Calculations on La4Pt5Au2 in No. 10 with r²SCAN yield an avg. Bader charge (La) of 1.65 e, an avg. Bader charge (Pt) of -0.98 e and an avg. Bader charge (Au) of -0.85 e. With r²SCAN, we obtain for Hf2AgN in Cmcm a ΔEf of -1.00 eV/atom. Calculations on RbEuSb in No. 129 with r2SCAN+rVV10 shifted to the HSE06 gap yield a refractive index extrapolated to infinite wavelength of 2.46, an electronic dielectric constant of 6.03, a n at 589 nm of 2.10, an optical anisotropy Δn in the long-wavelength limit of 0.152, a Δn at 589 nm of 0.392 and an absorption threshold for vertical transitions at α = 1 μm⁻¹ of 1.62 eV. Calculations on BaP3 in C2/m with r²SCAN yield a ΔEf of -0.82 eV/atom. With PBEsol, we obtain for HfCuAl in No. 129 a mean atomic volume of 16.3 A^3/atom. With HSE06, we obtain for Ag in an interstitial position in amorphous aluminum-nitrogen (50 at.% Al and 50 at.% N) (remark: this method failed its lab check in oxides; a learned potential made the glass; the carrier often lies away from the defect) a standard deviation of the thermodynamic transition level ε(+1/0) with respect to the VBM, over sites of 0.49 eV, a standard deviation of the thermodynamic transition level ε(0/-1) with respect to the VBM, over sites of 0.51 eV and a standard deviation of the thermodynamic transition level ε(+1/-1) with respect to the VBM, over sites of 0.46 eV. Calculations on Au2PdCuIn2 in P-4m2 with HSE06 yield a lowest optical-branch frequency at the BZ center (negative for an imaginary mode) of 60.41 cm⁻¹. Calculations on rock-salt NaCl in Fm-3m (+0.8% biaxial strain in the (110) plane) with PBEsol (remark: without LO-TO splitting) yield an ω_max(Γ) of 167 cm⁻¹. In the lab, NaCl (Fm-3m) shows a highest zone-centre phonon of 164 cm⁻¹ (film, far-infrared transmission). With HSE06, we obtain for ZrAu4 in No. 87 a mean density of states in a window of roughly ±0.2 eV centred on EF of 0.263 states/eV per atom. Calculations on TiTa2Rh5 in Pbam with r²SCAN yield an unscreened plasma energy of the conduction electrons of 2.39 eV, a lowest principal unscreened plasma frequency of 2.10 eV, a lowest-energy plasmon of 23.46 eV, an absorptance averaged over the solar spectrum in the opaque limit of 44 %, a luminous transmittance of a 10 nm thick film of 17 % and a spectral extent of optical hyperbolicity of 0.00 eV. Calculations on Sc4HfNi5 in No. 123 with r²SCAN yield a ρλ product along the least favorable axis of 10.8 ×10⁻¹⁶ Ω m². With r2SCAN+rVV10, we obtain for BaMg2ZnSe4 in No. 63 a ΔEf of -1.47 eV/atom. With r2SCAN+U, we obtain for Cs2NpBr6 in No. 225 a 5p-projected electron count per Cs site in the occupied bands of 6.0, a centre of gravity of the occupied Cs 5p states with respect to the top of the valence band of -6.64 eV, a 6d-projected electron count per Np site in the occupied bands of 2.3, a 5f-projected electron count per Np site in the occupied bands of 3.8, a centre of gravity of the occupied Np 5f states with respect to the top of the valence band of -0.76 eV and a 4p-projected electron count per Br site in the occupied bands of 5.4. With r2SCAN+rVV10, we obtain for amorphous Ge22Te46Se32 (remark: a learned potential made the glass) a ⟨Z*⟩ of Ge of 2.40 e, a ⟨Z*⟩ of Se of -1.51 e and a ⟨Z*⟩ of Te of -0.08 e. Calculations on NiCuAl2 in No. 123 with r²SCAN yield a lowest optical-branch frequency at the BZ center (negative for an imaginary mode) of 101.4 cm⁻¹. Calculations on H in an interstitial position in Al4CO4 in No. 36 with r2SCAN with HSE06 band edges yield a trap level Et − Ev (+/-) of 3.58 eV and a trap depth Ec − Et (+/-) of 1.60 eV. With r2SCAN with HSE06 band edges, we obtain for a Eu atom occupying a La lattice site in LaTaO4 in No. 36 (in the growth that favours it most) (remark: The perfect crystal gains by a distortion that a defect or a carrier set off in another calculation, so it is probably unstable at 0 K, and these numbers are for the undistorted form) a ΔHf (EF = E_VBM + Eg/2) of -0.05 eV. Calculations on the NaH(100) [Fm-3m]/SiO2(10-11) [P3221] heterointerface, coincidence cell 2 with r2SCAN+rVV10 with HSE06 band edges yield a VBO (NaH relative to SiO2) of 2.96 eV and a CBO (NaH relative to SiO2) of -0.00703 eV. With r²SCAN, we obtain for MnRuAl12 in No. 38 a Mn 3d contribution to N(EF) in states per eV per Mn atom of 0.63, a Ru 4d contribution to N(EF) in states per eV per Ru atom of 0.24 and an Al 3p contribution to N(EF) in states per eV per Al atom of 0.14. With r²SCAN, we obtain for Ni5Rh6Pt in Cmmm a mean atomic volume of 12.8 A^3/atom. Calculations on TiWO5 in No. 82 with r2SCAN+U yield a mean atomic volume of 12.7 A^3/atom. With r2SCAN+rVV10, we obtain for RbLaSiTe4 in No. 11 a mh* (∥ b) of 0.21 m_0, a hole effective mass at 5 degrees from the crystallographic a direction of 1.9 m_0 and a valence-band hole effective mass at an angle of 5° to the reciprocal axis c* of 3.1 m_0. Calculations on NbCrIr2 in No. 123 with r²SCAN yield a ΔEf of -0.47 eV/atom. With r²SCAN, we obtain for Cs2Zn3AcF12 in No. 166 a saturation magnetic polarisation Js of 0.040 T and a P(EF) of -99 %. With r2SCAN with HSE06 band edges, we obtain for K on Ba's site in BaIn2O4 in P21/m (remark: further charges may be stable) an unpaired electron count at charge 0 of 1 and an unpaired electron count at charge -1 of 0.00. With r²SCAN, we obtain for AgGeF6 in No. 2 (at 300 K) a median mean free path of heat carriers of 12 nm, a median heat-carrier speed of 2.4 km s⁻¹ and a median relaxation time of heat-carrying phonons of 4.9 ps. Calculations on Rb3ZnF6 in No. 2 with r²SCAN yield a mean atomic volume of 18.2 A^3/atom. With PBEsol+D3(BJ), we obtain for C22H8S6 in No. 2 an average electron effective mass of 6.29 m_0. With r2SCAN+rVV10, we obtain for Ba4Fe2S4I5 in I4/m (at 600 K) a wavenumber below which modes carry 50% of the heat in a polycrystal with 100 nm grains of 40 cm⁻¹ and a wavenumber below which modes carry 90% of the heat in a polycrystal with 100 nm grains of 181 cm⁻¹. Calculations on BaIrV2O8 in No. 147 with r²SCAN (remark: has imaginary modes) yield a lowest phonon frequency ω_min (imaginary shown as negative) of -228 cm⁻¹. Calculations on Rh3NiGa2 in No. 164 with PBEsol yield a mean density of states in a window of roughly ±0.2 eV centred on EF of 0.935 states/eV per atom, a spin polarization near the Fermi level of -21.73 % and a maximum local spin moment of 0.462 μ_B. With r²SCAN, we obtain for FrZnBP2O8 in No. 2 an energy above the convex hull of 0.0 meV atom⁻¹, a density of 4.23 g cm⁻³ and a formation enthalpy with spin-orbit coupling of -2.410 eV/atom.